| formula | symmetry | case | method | result | expt. |
|---|---|---|---|---|---|
| LiFeAs | P4/nmm | double counting: fixed, kelvin: 600 | PBEsol+DMFT at 600 K with a fixed double counting, paramagnetic | paramagnetic DMFT band gap 0.0 eV; DMFT mass enhancement 1/Z 2.90; linear specific-heat coefficient γ (DMFT, per f.u.) 13.5 mJ/(mol K²); local magnetic moment at long times in dynamical mean-field theory 1.30 μ_B; DMFT instantaneous local magnetic moment 2.15 μ_B | LiFeAs (P4/nmm): Sommerfeld coefficient = 9.99 mJ/(mol K²) (above the critical temperature, by relaxation calorimetry, on a single crystal) |
| Co2B (cobalt boride) | I4/mcm, #140 | - | PBEsol+DMFT at 600 K with a fixed double counting, paramagnetic | paramagnetic DMFT band gap 0.0 eV; DMFT mass enhancement 1/Z 1.79; linear specific-heat coefficient γ (DMFT, per f.u.) 32.9 mJ/(mol K²); largest DMFT instantaneous local moment m_inst along the spin quantisation axis 1.49 μ_B; largest screened local moment along one axis from paramagnetic DMFT 0.46 μ_B | band gap = 0 eV (a metal, no gap), Sommerfeld coefficient = 13.401 mJ/(mol K²) |
| B20 CoSi | - | double counting: fixed, bands: pbesol, kelvin: 600 | PBEsol+DMFT at 600 K with a fixed double counting, paramagnetic | paramagnetic DMFT band gap 0.0 eV; DMFT mass enhancement 1/Z 1.30; linear specific-heat coefficient γ (DMFT, per f.u.) 1.0 mJ/(mol K²); largest screened local moment along one axis from paramagnetic DMFT 0.10 μ_B; largest DMFT instantaneous local moment m_inst along the spin quantisation axis 1.32 μ_B | CoSi (P213): Sommerfeld coefficient = 1.3 mJ/(mol K²) |
| tetragonal Mn2B | I4/mcm, #140 | - | PBEsol+DMFT at 600 K with a fixed double counting, paramagnetic | paramagnetic DMFT band gap 0.0 eV; DMFT mass enhancement 1/Z 1.75; linear specific-heat coefficient γ (DMFT, per f.u.) 10.3 mJ/(mol K²); largest DMFT instantaneous local moment m_inst along the spin quantisation axis 2.10 μ_B; local magnetic moment at long times in dynamical mean-field theory 0.61 μ_B | Mn2B (phase not stated): band gap = 0 eV (a metal, no gap), Sommerfeld coefficient = 13.761 mJ/(mol K²) |
| cubic NiSe2 | - | double counting: fixed, bands: pbesol, kelvin: 600 | PBEsol+DMFT at 600 K with a fixed double counting, paramagnetic | paramagnetic DMFT band gap 0.0 eV; DMFT mass enhancement 1/Z 1.61; linear specific-heat coefficient γ (DMFT, per f.u.) 8.7 mJ/(mol K²); largest screened local moment along one axis from paramagnetic DMFT 0.33 μ_B; largest DMFT instantaneous local moment m_inst along the spin quantisation axis 1.09 μ_B | NiSe2 (Pa-3): Sommerfeld coefficient = 8.49 mJ/(mol K²) (by heat capacity) |
| FeB-type MnB | - | - | PBEsol+DMFT at 600 K with a fixed double counting, paramagnetic | paramagnetic DMFT band gap 0.0 eV; DMFT mass enhancement 1/Z 3.20; linear specific-heat coefficient γ (DMFT, per f.u.) 21.2 mJ/(mol K²); largest DMFT instantaneous local moment m_inst along the spin quantisation axis 2.27 μ_B; largest screened local moment along one axis from paramagnetic DMFT 1.30 μ_B | band gap = 0 eV (a metal, no gap), Sommerfeld coefficient = 5.48 mJ/(mol K²) |
| alpha-MoB2 | - | - | r2SCAN+DMFT at 600 K with a fixed double counting, paramagnetic | paramagnetic DMFT band gap 0.0 eV; DMFT mass enhancement 1/Z 1.15; linear specific-heat coefficient γ (DMFT, per f.u.) 4.0 mJ/(mol K²); largest DMFT instantaneous local moment m_inst along the spin quantisation axis 1.74 μ_B; largest screened local moment along one axis from paramagnetic DMFT 0.16 μ_B | band gap = 0 eV (hexagonal, metallic, no gap); MoB2 (phase not stated): Sommerfeld coefficient = 3.39 mJ/(mol K²) |
| YCoC (yttrium cobalt carbide) | P42/mmc, #131 | double counting: fixed, bands: pbesol, kelvin: 600 | PBEsol+DMFT at 600 K with a fixed double counting, paramagnetic | paramagnetic DMFT band gap 0.0 eV; DMFT mass enhancement 1/Z 2.35; linear specific-heat coefficient γ (DMFT, per f.u.) 22.3 mJ/(mol K²); largest screened local moment along one axis from paramagnetic DMFT 0.71 μ_B; largest DMFT instantaneous local moment m_inst along the spin quantisation axis 1.55 μ_B | YCoC (P42/mmc): band gap = 0 eV (a metal, no gap), Sommerfeld coefficient = 14.01 mJ/(mol K²) |
| CuAu-type NiPt | - | double counting: fixed, bands: r2scan, kelvin: 600 | r2SCAN+DMFT at 600 K with a fixed double counting, paramagnetic | paramagnetic DMFT band gap 0.0 eV; DMFT mass enhancement 1/Z 1.48; linear specific-heat coefficient γ (DMFT, per f.u.) 9.1 mJ/(mol K²); largest screened local moment along one axis from paramagnetic DMFT 0.23 μ_B; largest DMFT instantaneous local moment m_inst along the spin quantisation axis 1.05 μ_B | Pt0.5Ni0.5 (alloy, disordered fcc, Fm-3m): band gap = 0 eV (a metal, no gap), Sommerfeld coefficient = 12.81 mJ/(mol K²) (polycrystal, disordered, low-temperature specific heat) |
| Nb2SnC MAX phase | P63/mmc, #194 | - | r2SCAN+DMFT at 600 K with a fixed double counting, paramagnetic | paramagnetic DMFT band gap 0.0 eV; DMFT mass enhancement 1/Z 1.07; linear specific-heat coefficient γ (DMFT, per f.u.) 3.8 mJ/(mol K²); DMFT instantaneous local magnetic moment 1.679 μ_B; local magnetic moment at long times in dynamical mean-field theory 0.03 μ_B | band gap = 0 eV (a metal, no gap), Sommerfeld coefficient = 5.72 mJ/(mol K²) (MAX phase, low-temperature heat capacity) |
| CaCu5-type LaNi5 | P6/mmm | - | PBEsol+DMFT at 600 K with a fixed double counting, paramagnetic | paramagnetic DMFT band gap 0.0 eV; DMFT mass enhancement 1/Z 1.73; linear specific-heat coefficient γ (DMFT, per f.u.) 39.1 mJ/(mol K²); largest DMFT instantaneous local moment m_inst along the spin quantisation axis 1.03 μ_B; largest screened local moment along one axis from paramagnetic DMFT 0.19 μ_B | band gap = 0 eV (a metal, no gap), Sommerfeld coefficient = 36.48 mJ/(mol K²) (from data at 1-5 K, heat capacity) |
| AlTi4N3 MAX phase | - | - | r2SCAN+DMFT at 600 K with a fixed double counting, paramagnetic | paramagnetic DMFT band gap 0.0 eV; DMFT mass enhancement 1/Z 1.16; linear specific-heat coefficient γ (DMFT, per f.u.) 2.7 mJ/(mol K²); largest DMFT instantaneous local moment m_inst along the spin quantisation axis 1.54 μ_B; largest screened local moment along one axis from paramagnetic DMFT 0.06 μ_B | band gap = 0 eV (a metal, no gap), Sommerfeld coefficient = 8.08 mJ/(mol K²) |